1. monoclinic IrPSb (space group P2₁/c, no. 14): r2SCAN meta-GGA pressure derivative of the band gap 9.6 meV/GPa, theoretical band gap volume deformation potential -1.58 eV, theoretical aV (lowest direct gap) -3.84 eV, bulk modulus (K) 164 GPa
2. Ba3MgPtO6 (space group R-3c): r2SCAN meta-GGA pressure derivative of the band gap 18.8 meV/GPa, theoretical band gap volume deformation potential -2.05 eV, theoretical aV (lowest direct gap) -1.89 eV, bulk modulus (K) 109 GPa
3. orthorhombic MnNaO₄V (space group Pnma, no. 62): r²SCAN+U pressure derivative of the band gap -41.9 meV/GPa, theoretical band gap volume deformation potential 3.59 eV, theoretical aV (lowest direct gap) 3.70 eV, normalized volume derivative of the magnetic moment, (V/M)(dM/dV) 0.10, bulk modulus (K) 85.6 GPa
4. monoclinic F₅MnZn (space group C2/c, no. 15): r²SCAN+U pressure derivative of the band gap -30.2 meV/GPa, theoretical band gap volume deformation potential 1.93 eV, theoretical aV (lowest direct gap) 1.65 eV, normalized volume derivative of the magnetic moment, (V/M)(dM/dV) 0.11, bulk modulus (K) 63.9 GPa
5. rhombohedral B₉LiO₁₅Sr (space group R3c, no. 161): r2SCAN meta-GGA pressure derivative of the band gap 66.2 meV/GPa, theoretical band gap volume deformation potential -2.76 eV, theoretical aV (lowest direct gap) -2.76 eV, bulk modulus (K) 41.7 GPa
6. gamma-CoO₆V₂ (space group P-1, no. 2): r²SCAN+U pressure derivative of the band gap -29.8 meV/GPa, theoretical band gap volume deformation potential 2.86 eV, theoretical aV (lowest direct gap) 0.71 eV, normalized volume derivative of the magnetic moment, (V/M)(dM/dV) -0.05, bulk modulus (K) 95.7 GPa
7. rhombohedral Ba₃IrLaO₆ (space group R-3c, no. 167): r2SCAN meta-GGA pressure derivative of the band gap 14.4 meV/GPa, theoretical band gap volume deformation potential -1.49 eV, theoretical aV (lowest direct gap) -1.96 eV, bulk modulus (K) 103 GPa
8. tetragonal SeSn (space group I4mm, no. 107): r²SCAN+rVV10 pressure derivative of the band gap -142 meV/GPa, theoretical band gap volume deformation potential 6.13 eV, theoretical aV (lowest direct gap) 6.35 eV, bulk modulus (K) 43.3 GPa; vs observed: SeSn (Pnma): bulk modulus 31 GPa (isothermal)
9. paraelectric P₂S₆Sn₂: r2SCAN meta-GGA pressure derivative of the band gap -237 meV/GPa, theoretical band gap volume deformation potential 4.32 eV, theoretical aV (lowest direct gap) 3.84 eV, bulk modulus (K) 18.2 GPa
10. rhombohedral ordered Hf₀.₇₅Ti₀.₂₅Se₂ (space group R-3m, no. 166): r²SCAN+rVV10 pressure derivative of the band gap -96.2 meV/GPa, theoretical band gap volume deformation potential 2.64 eV, theoretical aV (lowest direct gap) 2.64 eV, bulk modulus (K) 27.4 GPa
11. KY2CuS4 (space group Cmcm): r2SCAN meta-GGA pressure derivative of the band gap -33.2 meV/GPa, theoretical band gap volume deformation potential 1.91 eV, theoretical aV (lowest direct gap) 1.52 eV, bulk modulus (K) 57.5 GPa
12. triclinic Ba₂F₁₈Ni₇ (space group P-1, no. 2): r²SCAN+U pressure derivative of the band gap 1.4 meV/GPa, theoretical band gap volume deformation potential -0.12 eV, theoretical aV (lowest direct gap) 0.06 eV, normalized volume derivative of the magnetic moment, (V/M)(dM/dV) 0.01, bulk modulus (K) 83.3 GPa
13. AgCd3Zr3F20 (space group P63/m): r2SCAN meta-GGA pressure derivative of the band gap 6.4 meV/GPa, theoretical band gap volume deformation potential -0.59 eV, theoretical aV (lowest direct gap) -0.55 eV, bulk modulus (K) 91.8 GPa
14. Y2BiFeO7 (space group Imma): r²SCAN+U pressure derivative of the band gap 13.3 meV/GPa, theoretical band gap volume deformation potential -2.27 eV, theoretical aV (lowest direct gap) -2.75 eV, normalized volume derivative of the magnetic moment, (V/M)(dM/dV) 0.02, bulk modulus (K) 171 GPa
15. triclinic Lu₄O₁₂Zr₃ (space group P1, no. 1): r2SCAN meta-GGA pressure derivative of the band gap -5.3 meV/GPa, theoretical band gap volume deformation potential 0.98 eV, theoretical aV (lowest direct gap) -0.28 eV, bulk modulus (K) 185 GPa
16. C11H10N2O4 (space group P-1): r²SCAN+rVV10 pressure derivative of the band gap -161 meV/GPa, theoretical band gap volume deformation potential 1.98 eV, theoretical aV (lowest direct gap) 2.32 eV, bulk modulus (K) 12.3 GPa
17. La2CoF8 (space group C2/m): r²SCAN+U pressure derivative of the band gap -13.6 meV/GPa, theoretical band gap volume deformation potential 1.12 eV, theoretical aV (lowest direct gap) 0.59 eV, normalized volume derivative of the magnetic moment, (V/M)(dM/dV) -0.01, bulk modulus (K) 82.7 GPa
18. monoclinic O₃RuSr (space group Cm, no. 8): r2SCAN meta-GGA pressure derivative of the band gap -8.9 meV/GPa, theoretical band gap volume deformation potential 1.09 eV, theoretical aV (lowest direct gap) -0.32 eV, normalized volume derivative of the magnetic moment, (V/M)(dM/dV) 1.18, bulk modulus (K) 123 GPa; vs observed: O3RuSr (Pnma): bulk modulus 171.7 GPa (polycrystal, 97% dense, ultrasonic pulse-echo)
19. triclinic C₁₀H₂₀MgO₁₂ (space group P-1, no. 2): r²SCAN+rVV10 pressure derivative of the band gap -31.9 meV/GPa, theoretical band gap volume deformation potential 0.68 eV, theoretical aV (lowest direct gap) 0.68 eV, bulk modulus (K) 21.2 GPa
20. YPdF5 (space group P-1): r2SCAN meta-GGA pressure derivative of the band gap -38.7 meV/GPa, theoretical band gap volume deformation potential 0.72 eV, theoretical aV (lowest direct gap) 0.22 eV, bulk modulus (K) 18.7 GPa
21. monoclinic C₁₀H₁₂Br₄N₂Pb (space group C2/m, no. 12): r²SCAN+rVV10 pressure derivative of the band gap -56.5 meV/GPa, theoretical band gap volume deformation potential 0.99 eV, theoretical aV (lowest direct gap) 1.06 eV, bulk modulus (K) 17.5 GPa
22. orthorhombic F₈Fe₅O₄ (space group Cmmm, no. 65): r²SCAN+U pressure derivative of the band gap -6.1 meV/GPa, theoretical band gap volume deformation potential 0.65 eV, theoretical aV (lowest direct gap) 0.00 eV, normalized volume derivative of the magnetic moment, (V/M)(dM/dV) 0.11, bulk modulus (K) 107 GPa
23. γ-Ge₄O₉Pb: r2SCAN meta-GGA pressure derivative of the band gap 27.6 meV/GPa, theoretical band gap volume deformation potential -3.23 eV, bulk modulus (K) 117 GPa
24. cubic Bi₁₂O₂₀Sn (space group I23, no. 197): r2SCAN meta-GGA pressure derivative of the band gap -44.5 meV/GPa, theoretical band gap volume deformation potential 2.69 eV, theoretical aV (lowest direct gap) 1.59 eV, bulk modulus (K) 60.5 GPa